HSE06 hybrid DFT run on B19 TiPt finished: spin moment of Ti = 0.43 μB
r2SCAN+D3(BJ) run on H₃PO₄ in No. 8 finished: volume = 8.7 Å³/atom; vs expt.: H3PO4 (P212121): volume = 9.15 Å³/atom (295 K, diffraction)
r2SCAN meta-GGA run on bismuth palladium tin oxide (BiPdSnO₆) in No. 163 finished: electrons per atom (filled shells, Bi 6s) = 1.5, band centre from the Fermi level (filled shells, Bi 6s) = -8.93 eV, electrons per atom (filled shells, Bi 6p) = 1.2, band centre from the Fermi level (filled shells, Bi 6p) = -4.62 eV, electrons per atom (filled shells, Pd 4d) = 7.8, band centre from the Fermi level (filled shells, Pd 4d) = -4.23 eV
r2SCAN meta-GGA run on AgCuIn2Se3S in P1 finished: volume = 25.3 Å³/atom
r2SCAN meta-GGA run on MgZr₂Ir₂ intermetallic in No. 71 finished: mean interband ε2 from 800 to 2500 nm = 29
rVV10 run on C₄H₄I₂ZnN₂ in No. 15 finished: mean distance from the Zn site to its 4 nearest neighbours = 2.554 Å
r2SCAN+rVV10 run on AlSiTiOx glass (Al:Si:Ti = 73:16:11) (remark: a learned potential made the glass) finished: mean Born charge (Al) = 2.85 e, mean Born charge (O) = -1.86 e, mean Born charge (Si) = 3.25 e, mean Born charge (Ti) = 4.04 e
r2SCAN meta-GGA run on beryllium zinc sulfide (BeZn₃S₄) in No. 121 finished: density = 3.814 g/cm³, mean distance to the nearest neighbour = 2.204 Å, lattice constant a = 5.262 Å, lattice constant c = 10.48 Å, mean distance from the S site to its 4 nearest neighbours = 2.279 Å
r2SCAN+rVV10 run on cadmium platinum fluoride (CdPtF₆) in No. 148 finished: energy of formation = -1.94 eV/atom
r2SCAN+rVV10 run on magnesium tungsten oxide (MgWO₄) in No. 15 finished: field gradient Vzz (Mg) = 1.13 ×10²¹ V/m², field gradient's asymmetry (Mg) = 0.34, quadrupole coupling size (Mg) = 5.46 MHz, highest NQR line (Mg) = 1.60 MHz, field gradient Vzz (W) = 30.0 ×10²¹ V/m², field gradient's asymmetry (W) = 0.25
r2SCAN with HSE06 band edges run on MgSiAsP in No. 9, Si(Mg) finished: emission width at 300 K (hole capture at charge +1) = 0.35 eV
r2SCAN with HSE06 band edges run on bismuth scandium oxide (Bi₃ScO₆) in No. 148, Va(Bi), growth conditions giving the lowest defect formation energy finished: formation energy with Fermi level at valence band top (charge +2) = 1.76 eV, formation energy with Fermi level at valence band top (charge -3) = 5.67 eV
r2SCAN with HSE06 band edges run on La₃CoWO₆S₃ in No. 176, Va(S) (remark: further charges may be stable) finished: zero phonon line (hole capture at charge 0) = 1.08 eV, relaxation energy (hole capture at charge 0) = 0.26 eV, mean phonon energy (hole capture at charge 0) = 28 meV, lower bound on the Huang Rhys factor (hole capture at charge 0) = 9.5, classical barrier to nonradiative capture (hole capture at charge 0) = 0.64 eV, emission peak if radiative (hole capture at charge 0) = 0.82 eV
r2SCAN meta-GGA run on AgAlSiS₄ in No. 82 finished: largest longitudinal e = 0.23 C/m², largest longitudinal d = 4.5 pC/N, largest shear d = 9.0 pC/N, size of hydrostatic d = 0.0 pC/N, largest longitudinal g = 67.6 mV m/N, largest thickness coupling k2 = 1.0 %
r2SCAN meta-GGA run on cubic BP, shear strain of +1.5% between the [110] and [001] directions finished: lowest optical phonon at the zone centre (negative if imaginary) = 809.4 cm⁻¹
r2SCAN+rVV10 run on Fm-3m ZrO2(111), distorted by relaxation, on Fm-3m Pd(111) (remark: it rests on a soft mode; an idealized interface; this method failed its lab check) finished: inverse interface capacitance with relaxed ions = 0.8 m²/F, added equivalent oxide thickness with relaxed ions = 0.3 Å